Simulation summary

GGA-PBEsol predicts that ordered TiCuGe0.5Si0.5Sb (P-4m2, no. 115) has a DOS within ~0.2 eV of E_F of 0.340 states/eV per atom, a Voigt–Reuss–Hill shear modulus of 50.99 GPa, a polycrystalline Young's modulus (Hill) of 132.9 GPa, an elastic tensor component C11 of 183.2 GPa, an elastic tensor component C12 of 99.19 GPa and an elastic tensor component C13 of 90.49 GPa.

r2SCAN+rVV10 gives Sr3Pt4Sb4 (Immm) a mean imaginary dielectric constant ε₂ due to interband transitions at wavelengths of 800 to 2500 nm of 19.

r2SCAN+rVV10 gives BaCa3Pt (I4mm, no. 107) a resistivity–mean free path product along the worst axis of 93.0 ×10⁻¹⁶ Ω m².

r2SCAN+rVV10 predicts that CsCaCuBr4 (P21/m) has an electron DOS effective mass of 0.35 m_0, an effective density of states at the conduction band edge at room temperature of 5.3e+18 per cm³, an energy separation to the next conduction band of 0.83 eV, an effective hole mass of 3.1 m_0, a hole DOS effective mass of 4.8 m_0 and a N_v at room temperature of 2.7e+20 per cm³.

r²SCAN gives Sr3Ag2Au9 (Immm) a C_abs/V of a small sphere in water (400–700 nm) of 29 μm²/μm³ and a C_abs/V of a small sphere in water (700–1350 nm) of 4.8 μm²/μm³.

r2SCAN + SOC gives holes in Cs2U2O7 (C2/m) (remark: The undoped crystal's own electrons and holes change the coefficient by 10 μV/K or more up to 10¹⁸ per cm³ at 900 K, and the second set's often at heavier doping and lower temperature too. Those values hang on the gap, and on giving electrons and holes the same relaxation time. r2SCAN usually makes a gap too narrow. HSE06 gives these bands a gap of 2.96 eV) a Seebeck coefficient (1e+18 cm⁻³ doping, 600 K) of 692 μV K⁻¹, a Seebeck coefficient (1e+19 cm⁻³ doping, 600 K) of 494 μV K⁻¹, a Seebeck coefficient (1e+20 cm⁻³ doping, 600 K) of 297 μV K⁻¹ and a Seebeck coefficient (1e+21 cm⁻³ doping, 600 K) of 110 μV K⁻¹.

GGA-PBEsol predicts that a thin (11-20)-oriented layer of RuB (t ≈ 7 Å, outermost Ru atoms replaced with Os) has an average nearest-neighbor distance ⟨d_NN⟩ of 2.104 Å, a vertical height h between the lowest and highest atoms of 5.547 Å and a minimum distance d_min from a substitution site to any atom in the rest of the slab of 2.043 Å.

r2SCAN+rVV10 gives C14H6Dy2K2O18 (P-1, no. 2) a mean K Bader volume of 20.7 Å^3, a mean Dy Bader volume of 12.8 Å^3, a mean H Bader volume of 3.3 Å^3, a mean C Bader volume of 6.6 Å^3 and a mean O Bader volume of 16.0 Å^3.

r2SCAN+rVV10 shifted to the HSE06 gap predicts that Tl5GaCl8 (F-43m) has a RI (long-wavelength limit) of 1.87, an optical dielectric constant of 3.51, a 589 nm refractive index of 1.93, a reciprocal dispersive power of 21, an optical absorption edge at 1 μm⁻¹ (direct transitions only) of 4.33 eV and a calculated energy difference ΔE (absorption onset minus band gap) of 0.09 eV.

r²SCAN gives WNi5Cu3 (Amm2, no. 38) a modulus of rigidity of 89 GPa and a modulus of elasticity of 235 GPa.

r2SCAN+rVV10 gives RbGa3I4 (Cmmm, no. 65) a V_zz at the Rb nucleus of 0.95 ×10²¹ V/m², a quadrupole asymmetry parameter for rubidium of 0.78, a magnitude of the Rb quadrupole coupling constant of 3.08 MHz and a highest Rb NQR frequency of 1.69 MHz.

r2SCAN+rVV10 predicts that Ca3Cu2Ge2P4 (P-3m1, no. 164) has an absorptance averaged over the solar spectrum in the opaque limit of 62 %, a daylight transmittance of a 10 nm film of 28 %, a bandwidth of hyperbolic dispersion of 0.00 eV and a mean imaginary dielectric constant ε₂ due to interband transitions at wavelengths of 800 to 2500 nm of 1.2.

HSE predicts that a S atom occupying a N lattice site (SN) in hexagonal BN has a ZPL for capture of a valence-band hole (initial charge state 0) of 3.98 eV, a reorganization energy for hole capture by the q = 0 defect of 0.61 eV, a ⟨ħω⟩ (h⁺ capture, initial q = 0) of 94 meV, a S (Huang–Rhys, lower bound) for h⁺ capture at q = 0 of 6.5, a crossing-point barrier for nonradiative multiphonon hole capture by the center in charge state 0 of 4.62 eV and a vertical emission energy for radiative hole capture by the 0 state of 3.37 eV.

r²SCAN gives Mn3Fe4Pd (Fmmm) a B_0 of 135 GPa.

r²SCAN gives Cs12K3Au4 (Im-3m) a maximum local magnetic moment of 0.10 μB, a μ_0M of 0.00 T and a Fermi-level spin polarization magnitude of 0.00 %.

r2SCAN+rVV10 gives C16H10N4 (P-1, no. 2) a first-order pressure coefficient of the electronic gap of -86.5 meV/GPa, a calculated band-gap deformation potential dE_g/d ln V of 1.01 eV, a calculated hydrostatic deformation potential of the lowest direct gap (dE/d ln V) of 1.01 eV and a hydrostatic bulk modulus of 11.6 GPa.

r2SCAN+rVV10 predicts that RbPaBi2 (R-3m, no. 166) has a number of 4p electrons per rubidium atom in filled states of 6.0, an occupied Rb 4p band center relative to the valence band maximum of -11.52 eV, a number of 6d electrons per protactinium atom in filled states of 2.8, a number of 5f electrons per protactinium atom in filled states of 1.6, an occupied Pa 5f band center relative to the valence band maximum of -0.40 eV and a number of 6s electrons per bismuth atom in filled states of 1.6.

Measurements on MnSc2S4 (Fd-3m) find an ordered moment of 5.27 μB (cubic spinel, single crystal, for Mn, 1.38 K, single-crystal neutron diffraction refinement). r²SCAN predicts that MnSc2S4 (Fd-3m) has a largest local spin moment inside an integration sphere of 4.22 μB.

r2SCAN+rVV10 with HSE06 band edges predicts that the SrMoO4 (001) [I4_1/a]/BaTe (100) [Fm-3m] heterojunction has a hole barrier from SrMoO4 into BaTe of -3.89 eV and an electron barrier from BaTe into SrMoO4 of -0.748 eV.

HSE predicts that K2GeBr4 (I4/mmm, no. 139) has a calculated direct gap E_g,dir of 1.683 eV and a directionally averaged hole effective mass (harmonic mean) of 0.166 m_0.

r²SCAN gives CoMn2Ti2S8 (C2/m, no. 12) (absolute temperature 300 K) (remark: metallic, and in good metals electrons carry most of the heat; the lattice part leaves out scattering by electrons, so may be too high) a lattice thermal conductivity along the a axis of 1.8 W m-1 K-1, a lattice thermal conductivity along [010] of 3.9 W m-1 K-1 and a κ_L along c of 2.2 W m-1 K-1.

r²SCAN gives MnNbVSe4 (Cm) a B/G ratio of 1.63, a speed of longitudinal sound waves of 4.29 km s⁻¹, a transverse sound velocity of 2.50 km s⁻¹, an average speed of sound of 2.77 km s⁻¹, a characteristic Debye temperature Θ of 302 K and a minimal lattice thermal conductivity (k_min) of 0.69 W m-1 K-1.

r2SCAN+rVV10 shifted to the HSE06 gap gives Tb4N2Te3 (Pnna, no. 52) a refractive index along the a axis at 589 nm of 2.89, a refractive index at 589 nm for light polarized along b of 3.18 and a n (E ∥ c, λ = 589 nm) of 3.15.

GW (G0W0@r2SCAN) predicts that ZrMo2O8 (P-3m1, no. 164) has a calculated energy band gap of 5.3 eV.

r²SCAN predicts that HgCdGeO4 (Cmcm, no. 63) has an E_above_hull of 13 meV/atom, a cohesive energy (E_coh) of 3.67 eV/atom, a D_calc of 7.85 g cm⁻³ and an energy of formation including the spin-orbit interaction of -1.274 eV/atom.

r²SCAN predicts that AgAlSeS (Cc, no. 9) has a static dielectric constant ε_0 of 8.

r²SCAN predicts that Zr2Pd2Bi (P4/mbm, no. 127) has a DOS at E_F with SOC of 0.44 per eV per atom.

r²SCAN gives NbCo2B2 (Cmc2_1, no. 36) a fractional change in magnetic moment per fractional change in volume of 10.9 and a hydrostatic bulk modulus of 274 GPa.

r²SCAN gives Y2CuGa (Fm-3m, no. 225) a C_abs/V of a small sphere in water (400–700 nm) of 16 μm²/μm³ and a C_abs/V of a small sphere in water (700–1350 nm) of 6.2 μm²/μm³.

In experiments on SrY2O4 (Pnma), the band gap is 6.1 eV (vacuum-ultraviolet reflectance). HSE predicts that CaFe2O4-type SrY2O4 has a calculated minimum direct band gap of 5.31 eV.

r²SCAN predicts that K4TlF5 (I4/m, no. 87) has an E_above_hull of 11 meV/atom, a cohesive energy (E_coh) of 3.70 eV/atom, a D_calc of 3.91 g cm⁻³ and an energy of formation including the spin-orbit interaction of -2.690 eV/atom.

r²SCAN gives a random solid solution of InTa0.75Nb0.25O4 (P2/c, no. 13) an average volume per atom of 12 A^3/atom.